First-principles data

Si₅C₃ in #121, -1.5% strain applied along the [001] axis by PBEsol on HSE06 bands + spin-orbit coupling (remark: doubtful) -> isotropic average of the electron mobility at room temperature 2597 cm² V⁻¹ s⁻¹, electron mobility along the stress direction at room temperature 1546 cm² V⁻¹ s⁻¹, average μe perpendicular to the stress direction at room temperature 3122 cm² V⁻¹ s⁻¹, μh (300 K, directional average) 238.0 cm² V⁻¹ s⁻¹, μh along the stress axis at room temperature 197.1 cm² V⁻¹ s⁻¹, mean hole mobility transverse to the applied stress at room temperature 258.4 cm² V⁻¹ s⁻¹
GaCrAsO₆ in #102 by r2SCAN+U shifted to the HSE06 gap -> theoretical onset–gap separation (E_onset − E_gap) 0.04 eV, lowest photon energy with direct absorption coefficient α_dir ≥ 10 μm⁻¹ 2.25 eV, direct-transition absorption coefficient α(589 nm) 3.1 per μm, ideal solar cell efficiency for a 0.5 μm thick absorber with direct absorption only 23.3 %
Rh₂GaB₂ in #139 by DFT (r2SCAN) -> modulus of elasticity in shear 81.8 GPa, Young's modulus of elasticity 219 GPa, Poisson ratio (ν) 0.34, crystallographic density Dx 8.91 g/cm^3, B 225 GPa, universal elastic anisotropy index 0.58
Sc₂SiSe₅ in #2 by r2SCAN+rVV10 -> magnetization M 0.0 μ_B/atom
PrNi2 in Fd-3m, neutral Ni vacancy, 24-atom cell, Ni-rich by PET-OMat-S (machine-learned potential) -> formation energy E_f 1.6 eV
a-Sr₀.₈Nb₀.₂O₁.₃/GaN interface by r2SCAN with hybrid band edges (remark: a learned potential made the glass) -> valence-band offset ΔEv (barrier for holes from GaN into Sr₀.₈Nb₀.₂O₁.₃) 0.343 eV
Ag₆N₂O₆SeS in #146 by hybrid DFT (HSE06) -> largest normal-mode wavenumber at the simulation cell's Brillouin-zone center 1050 1/cm, ΔH_mix relative to Ag₃NO₃Se (R3c) and Ag₃NO₃S (R3c) 2.487 meV/atom
BeCdSe2 in P-4m2, +1% biaxial strain in the (001) plane by DFT (PBEsol) -> total energy per atom referenced to zero strain 0.999 meV/atom, average of the two in-plane principal stresses (tension taken as positive) 0.739 GPa
MnFe₆P₄ in #187 by DFT (r2SCAN) -> magnetization M 1.2 μ_B/atom
Rb₂MnZrSe₄ in #70 by r2SCAN+rVV10 -> avg. Bader charge (Rb) 0.83 e, avg. Bader charge (Mn) 1.04 e, avg. Bader charge (Zr) 1.85 e, avg. Bader charge (Se) -1.14 e
Ni₂N in #123 by PBEsol+DMFT at 600 K with a fixed double counting -> smaller of the magnetic-ion shares of the valence and conduction band edge states in DMFT, taken as 0 when no gap exists or a wide band sets it 0.00 %
ZrTiIr₆ in #166, periodic 2/2 multilayer by DFT (r2SCAN) -> density of states within about 0.4 eV of the Fermi energy 0.699 states/eV per atom
Tb₂OS₂ in #14 by DFT (r2SCAN) -> modulus of elasticity in shear 46.8 GPa, Young's modulus of elasticity 121 GPa, Poisson ratio (ν) 0.29, crystallographic density Dx 6.77 g/cm^3, B 97.2 GPa, universal elastic anisotropy index 0.23
rhombohedral Sb₂Te₃ by hybrid DFT (HSE06) -> theoretical minimum direct band gap 0.64 eV
AgZn₂MnS₄ in #121 by r2SCAN + spin-orbit coupling -> m_orb(Ag) for M ∥ c 0.008 μB, μ_orb of Ag (spins ∥ a) 0.018 μB
HfTa₂Mn₉ in #166 by DFT (r2SCAN) -> ρλ along the worst axis 47.2 ×10⁻¹⁶ Ω m²
Ni₃Pt₂Si₂ in #12 by DFT (r2SCAN) (remark: metallic, and in good metals electrons carry most of the heat) -> bulk-to-shear modulus ratio 3.28, longitudinal sound velocity 5.13 km s⁻¹, shear-wave speed cs 2.39 km s⁻¹, average sound speed v_avg 2.69 km s⁻¹, ΘD 347 K, κ_min 1.0 W m-1 K-1
Li₂HgCdF₆ in #8 by r2SCAN + spin-orbit coupling -> r2SCAN band gap with spin-orbit coupling 2.99 eV
BaCu₂MnBr₈ in #12 by r2SCAN+U+rVV10 -> magnetic moment at the Cu site -0.45 μB, magnetic moment at the Mn site 4.39 μB
Mn₂Te₃O₈ in #15 by hybrid DFT (HSE06) -> max. abs. magnetic moment per Mn atom (within atomic spheres) 4.19 μB
wurtzite GaP in #186 by DFT-LDA -> atomic volume 20 Å3/atom [experiment: GaP (F-43m): volume 20.24 Å³/atom (diffraction)]
BaHfPb₂O₆ in #99 by hybrid DFT (HSE06) -> crystallographic density Dx 9.189 g/cm^3, mean NN distance 2.209 Å, a 4.194 Å, unit-cell parameter c 8.487 Å, mean distance between the Hf site and its first-shell neighbors 2.009 Å
trigonal SiO₂(101̄1)/orthorhombic ScAlN₂(010) [wurtzite (10-10)] interface, coincidence cell 4 by r2SCAN+rVV10 with HSE06 band edges -> valence band offset ΔEv (positive if lower in ScAlN₂) -3.24 eV, conduction band offset ΔEc (positive if lower in ScAlN₂) 0.417 eV
rhombohedral CaC₆ by linear response in r2SCAN -> electron-phonon coupling parameter λel-ph 0.85 [experiment: electron–phonon coupling constant 0.6 (by McMillan's formula, McMillan formula)]